DFT results

formula, space group, system, theory, remark, result, measured
Ba2YHO3, P4/nmm, -, DFT (r2SCAN), -, electric field gradient Vzz at Y 11.5 ×10²¹ V/m²; η of the EFG at Y 0.00; electric field gradient Vzz at H 0.143 ×10²¹ V/m²; η of the EFG at H 0.00; H quadrupolar coupling magnitude 0.0099 MHz; highest H NQR frequency 0.0074 MHz, -
Ni2Ti3V, No. 227, -, DFT (r2SCAN), -, average volume per atom 14.2 Å^3/atom, -
CaFe4O12Sr3, No. 123, -, r2SCAN+U, -, electron occupation of the 3d subshell per iron atom 5.6; normalized first moment of the occupied Fe 3d projected density of states about EF -6.11 eV; electron occupation of the 2p subshell per oxygen atom 5.1; normalized first moment of the occupied O 2p projected density of states about EF -2.71 eV, -
Ag2Al7Ca2La, No. 166, -, DFT (r2SCAN), -, L* (CIELAB colour) 81; CIE 1976 a* coordinate -2; b* 3; C* value in CIELAB color space 4, -
CaLi2PuS4, No. 119, -, DFT (r2SCAN), -, absolute local spin moment on Pu including SOC 3.81 μ_B, -
Al6PtSr, No. 123, "Cu(Pt), site fraction 1/4", DFT-LDA, doubtful: it includes the strain energy of another functional's geometry, substitutional energy 2.28 eV, -
CuCrO2(1-102) with a Fe(100) overlayer, -, -, r2SCAN+rVV10, this method failed a lab check: work of separation, work of separation 2.08 J/m^2, -
Sr7Ru6O21, R3, -, DFT (r2SCAN), "has imaginary modes; may be too low, without LO-TO splitting", max. phonon frequency 784 cm⁻¹, -
A15 GaMo3, -, -, OFR2, doubtful: it includes the strain energy of another functional's geometry, ΔEf -0.18 eV atom⁻¹, "formation enthalpy -0.172 eV/atom (powder, high-temperature direct synthesis calorimetry)"
Hf2Pt3 (0 0 1), No. 139, terminated by Pt over Hf, DFT (r2SCAN), -, specific surface energy 2.15 J/m^2, -
Ba2In2O5, Ima2, -, "a calculation of effective masses (r2SCAN on HSE06's structure, without spin-orbit coupling)", -, "smallest principal value of the conduction-band effective mass tensor 0.27 m_0; effective electron mass mn* in the direction of largest mass 0.31 m_0; m*_DOS,e 0.28 m_0; splitting between the lowest and next conduction bands at the conduction band minimum 2.56 eV; minimum energy separation to the next conduction band for states near the CBM 2.42 eV; magnitude of the exchange splitting of the conduction band edge 0.00 eV", -
AlS4ScZn, No. 74, -, DFT (r2SCAN), -, Sc quadrupolar coupling magnitude 4.99 MHz; highest Sc NQR frequency 1.02 MHz; electric field gradient Vzz at Al -0.37 ×10²¹ V/m²; η of the EFG at Al 0.27; Al quadrupolar coupling magnitude 1.29 MHz; highest Al NQR frequency 0.383 MHz, -
In2RuSc6, No. 189, -, DFT (r2SCAN), -, spectral extent of optical hyperbolicity 0.00 eV; average interband ε₂ between 800 and 2500 nm 32, -
NdP, No. 225, -, PET-OMat-S (machine-learned potential), -, average volume per atom 25.6 Å^3/atom, volume 25.18 Å³/atom (diffraction)
amorphous Ta0.39Ti0.33Zr0.28O2.195, -, -, r2SCAN+rVV10, a learned potential made the glass; this method failed its lab check; its conductivities tend to be low, thermal conductivity at 600 K from Allen-Feldman theory 1.05 W/m-K, -
KRbS2SeV, No. 12, -, r2SCAN+rVV10, -, K quadrupolar coupling magnitude 1.48 MHz; highest K NQR frequency 0.746 MHz; electric field gradient Vzz at V 6.11 ×10²¹ V/m²; η of the EFG at V 0.50; V quadrupolar coupling magnitude 7.69 MHz; highest V NQR frequency 1.60 MHz, -